Computed values

compound, space group, case, functional, remark, result, experiment
w-AlN, -, "under biaxial strain of +2% in the (0001) plane, other dimensions fixed", PET-OMAD-S (machine-learned potential), -, strain energy per atom 12.47 meV atom⁻¹; average in-plane stress (tensile positive) 9.169 GPa, -
"ZnSe, doped with 10^15.9 cm⁻³ Li, grown at 700 °C with anion share 1", -, -, HSE (33% exact exchange), -, acceptor transition level relative to the VBM 0.0820 eV, -
CsGeCl3, Cmc2_1, -, r2SCAN+rVV10, -, Fröhlich polaron mass for electrons 1.110 mₑ; Fröhlich polaron mass for holes 0.308 mₑ; Fröhlich coupling constant for electrons 3.02; large-polaron binding energy E_p (electrons) 78.6 meV; Fröhlich polaron coupling constant α_h of valence-band holes 1.88; large hole polaron binding energy 48.2 meV, -
Fe2VNbSb2, P-4m2, -, PBEsol, -, calculated VBM–CBM gap 0.22 eV, -
rhombohedral Sb2Se3, R-3m, "sheet, 1 layer", LDA, doubtful: it includes the strain energy of another functional's geometry, cleaving energy 0.30 J/m^2, -
rock-salt SrTe, Fm-3m, at 1 GPa, GW (G0W0 from PBE), -, calculated direct band gap 3.501 eV, SrTe (Fm-3m) at ambient pressure: smallest direct gap = 3.6 eV (optical spectroscopy)
Ni2YB2, I4/mmm, -, PBE, -, formation enthalpy -0.45 eV atom⁻¹, -
3C-SiC, -, +1% (110) biaxial strain, LDA, -, conduction-band effective mass 0.30 mₑ, "unstrained SiC (3C, F-43m): electron mass = 0.32 m_e (conductivity)"